compound & symmetry & system & method & remark & result & experiment \\
\hline
MoPd5Zn4 & P4/mmm & - & r2SCAN & - & plasma frequency 4.35 eV; rms Fermi velocity 5.75 ×10⁵ m/s; resistivity times mean free path 16.7 ×10⁻¹⁶ Ω m²; lowest plasma frequency 4.19 eV; highest plasma frequency 4.67 eV; resistivity times mean free path along best axis 15.0 ×10⁻¹⁶ Ω m² & - \\
molybdenum replacing titanium at the interface of TiC(111) with 4H-SiC(000-1) & - & sheet concentration of 3.05×10¹⁴ atoms/cm² & HSE06 & the cell has a built-in field; an idealized interface; the same calculation in r2SCAN failed its lab check on Si and Ge & electron barrier 0.65 eV; hole barrier 2.49 eV & - \\
KNdP₄O₁₂ & P2₁ & - & r2SCAN & signs depend on the cell's orientation & piezoelectric strain coefficient (d34) 3.1 pC/N; piezoelectric strain coefficient (d36) 1.3 pC/N & - \\
Rh₂S₃ & Pbcn & - & B3LYP & - & volume 16.4 Å³ per atom & volume 15.54 Å³/atom (diffraction) \\
La₈Sb₃Te₄S & R-3m & - & r²SCAN+rVV10 & - & colour CIELAB (L*) 58; colour CIELAB (a*) 0.00; colour CIELAB (b*) -5; colour CIELAB (C*) 5 & - \\
beta-Ag₂Te & P2₁/c & - & r2SCAN & - & elastic constant (C44) 12.7 GPa; elastic constant (C55) 10.5 GPa; elastic constant (C66) 17.6 GPa; elastic constant (C15) -4.5 GPa; elastic constant (C25) -4.1 GPa; elastic constant (C35) -4.2 GPa & - \\
cubic NaBr(100)/cuprite Cu₂O(110) interface, lattice match 2 & - & - & r²SCAN+rVV10 & - & shortest distance across 2.33 Å & - \\
LiVS₂ & P6₃/mmc & - & r²SCAN+rVV10 & - & magnetic moment 0.00 μB per atom & - \\
FeNi3 & I4/mmm & - & PBEsol & not the ground state; doubtful & volume 10.6 Å³ per atom & FeNi3 (Pm-3m): volume 11.14 Å³/atom (diffraction) \\
chalcopyrite MgSnP₂ & - & lithium at the magnesium position & r²SCAN with HSE06 band edges & - & transition level above valence band (0/-1) 0.09 eV; transition level below conduction band (0/-1) 2.00 eV & - \\
Na₂PdC₂ & P-3m1 & - & r2SCAN & - & static dielectric constant 10.6 & - \\
Cd₂GeSiAs₄ & I-4 & silicon-on-germanium antisite defect, in the growth regime where the defect forms most readily & r²SCAN+rVV10 with HSE06 band edges & - & formation energy with Fermi level at valence band top (charge 0) 0.03 eV & - \\
C₁₂H₁₄O₁₆Zn₃ & P-1 & electrons & HSE06+SOC & The electrons are so heavy that they may hop rather than move in bands, which the calculation assumes & Seebeck coefficient at 300 K (doping 1e+18 per cm³) -730 μV/K; Seebeck coefficient at 300 K (doping 1e+19 per cm³) -532 μV/K; Seebeck coefficient at 300 K (doping 1e+20 per cm³) -333 μV/K; Seebeck coefficient at 300 K (doping 1e+21 per cm³) -132 μV/K & - \\
CoAl(110) on top of TaN-terminated Ta₂N(10−11) & - & - & r²SCAN+rVV10 & - & work of separation 2.81 J/m²; work of adhesion (at most twice the metal's surface energy) 2.81 J/m²; contact angle 87 degrees; spacing 1.95 Å & - \\
TaPt₂ & Immm & - & r2SCAN & - & bulk modulus 276 GPa & - \\
YAgP₂Se₆ & P-31c & - & r²SCAN+rVV10 & - & hole mass (in the ab plane) 1.8 m_e; hole mass (along c) 1.6 m_e & - \\